First-principles data

| formula | space group | case | method | remark | result | observed |
|---|---|---|---|---|---|---|
| orthorhombic yttrium(III) sulfide | Pnma | - | r2SCAN | - | mean Bader charge (Y) 2.02 e; mean Bader charge (S) -1.35 e | - |
| CrNbS5 | P21/m | at 300 K | r2SCAN+rVV10 | - | frequency below which heat is carried (50%) 68 cm-1; frequency below which heat is carried (90%) 147 cm-1 | - |
| orthorhombic ordered CdTe$_{0.75}$Se$_{0.25}$ | Pmm2 | - | r2SCAN+SOC | The undoped crystal's own electrons and holes change the coefficient by 10 μV/K or more up to 10¹⁸ per cm³ at 900 K, and the second set's often at heavier doping and lower temperature too. Those values hang on the gap, and on giving electrons and holes the same relaxation time. r2SCAN usually makes a gap too narrow. HSE06 gives these bands a gap of 1.16 eV | undoped conductivity over relaxation time (a, 600 K) 0.0011 ×10¹⁸ per Ω m s; undoped conductivity over relaxation time (a, 900 K) 0.030 ×10¹⁸ per Ω m s; undoped conductivity over relaxation time (b, 600 K) 0.00099 ×10¹⁸ per Ω m s; undoped conductivity over relaxation time (b, 900 K) 0.027 ×10¹⁸ per Ω m s; undoped conductivity over relaxation time (c, 600 K) 0.0010 ×10¹⁸ per Ω m s; undoped conductivity over relaxation time (c, 900 K) 0.028 ×10¹⁸ per Ω m s | - |
| non-crystalline Zr-Y-Hf-O-N (cation ratio Zr:Y:Hf = 70:21:9, N/(N+O) = 0.08) | - | - | r2SCAN+rVV10 | a learned potential made the glass | harmonic heat capacity (100 K) 0.168 J/(g K); harmonic heat capacity (150 K) 0.262 J/(g K); harmonic heat capacity (200 K) 0.334 J/(g K); harmonic heat capacity (250 K) 0.387 J/(g K); harmonic heat capacity (300 K) 0.424 J/(g K); harmonic heat capacity (400 K) 0.471 J/(g K) | - |
| orthorhombic AuLaTe$_{2}$ | Pbcm | - | r2SCAN+rVV10 | - | rms displacement along one axis at 0 K (La) 0.039 Å; rms displacement along one axis at 0 K (Au) 0.043 Å; rms displacement along one axis at 0 K (Te) 0.039 Å | - |
| orthorhombic PbGe$_{2}$Si$_{5}$ | Pmm2 | - | r2SCAN | - | volume 22.8 Å³/atom | - |
| SiGe(110) grown on cubic ZnS(110) | - | - | HSE06 | not checked against measurements | valence offset (film less substrate) 2.24 eV | - |
| rhombohedral Ag$_{3}$Mg$_{3}$Sc$_{4}$ | R-3m | - | r2SCAN | - | net moment 0.00 μB/atom | - |
| SrHg | Pm-3m | - | r2SCAN | - | mean Bader charge (Sr) 1.31 e; mean Bader charge (Hg) -1.31 e | - |
| tetragonal Co$_{3}$FeZr$_{4}$ | I4/mmm | - | r2SCAN | - | site moments (Zr) -0.31 μB; site moments (Fe) 1.55 μB | - |
| hexagonal Ti$_{2}$CS | P6$_{3}$/mmc | - | r2SCAN0 | - | volume 12.2 Å³/atom | volume 12.49 Å³/atom (diffraction) |
| AgBiSe2 | Fd-3m | temperature: 600, bands: hse06, carriers: electrons, doping: 19 | perturbation theory (r2SCAN) | - | electronic permittivity, as AMSET was given it 18.9 | - |
| orthorhombic ZnCo$_{2}$ZrHf | Imm2 | [010] axis strained by +2.25%, remaining dimensions unchanged | PBEsol | - | lowest optical phonon at the zone centre (negative if imaginary) 129.5 cm⁻¹ | - |
| triclinic Bi$_{7}$SbO$_{12}$ | P1 | - | r2SCAN+D3(BJ) | - | computed band gap 2.58 eV | - |
| Cs4F3Br | Pmmm | - | HSE06 | - | volume 34.0 Å³/atom | - |
| SrCaPdPt | Amm2 | - | r2SCAN | - | absorption of a small sphere in water (400 to 700 nm) 19 μm²/μm³; absorption of a small sphere in water (700 to 1350 nm) 6.2 μm²/μm³ | - |
| tetragonal ordered IrGa$_{0.2}$Al$_{0.8}$ | P4/mmm | - | r2SCAN | - | plasma frequency 3.92 eV; rms Fermi velocity 6.33 ×10⁵ m/s; resistivity times mean free path 24.8 ×10⁻¹⁶ Ω m²; lowest plasma frequency 3.83 eV; highest plasma frequency 4.09 eV; resistivity times mean free path along best axis 24.7 ×10⁻¹⁶ Ω m² | - |
| half-Heusler RuNbSb | - | tellurium atom occupying an antimony lattice site, at the chemical potential limit most favorable to the defect | r2SCAN with HSE06 band edges | further charges may be stable | formation energy with Fermi level at valence band top (charge +1) -0.75 eV; formation energy with Fermi level at valence band top (charge 0) 0.26 eV | - |
| HfZrO4 | Pmma | - | PBE0 | - | computed least direct gap 6.45 eV; density 6.53 g/cm³; energy above competing phases 17 meV/atom | - |
| cubic ordered Hf$_{0.75}$Ti$_{0.25}$O$_{2}$ | Pm-3m | - | rSCAN | - | computed band gap 1.97 eV | - |
| monoclinic PuCsCl$_{4}$ | P2$_{1}$/c | - | r2SCAN+rVV10 | - | distance to the next valence band of its spin 0.00 eV; distance to the valence top of the other spin 2.23 eV | - |
| half-Heusler HfPdSn | F-43m | (111) surface, ending in Hf over Pd, from the bulk band edges | r2SCAN | - | surface electron affinity 3.22 eV | - |
| CuCo5O8 | R-3m | - | r2SCAN | - | Curie Weiss temperature -206 K | - |
| tetragonal Pt$_{2}$PdZr | P4/mmm | - | r2SCAN | - | energy of formation -1.03 eV/atom | - |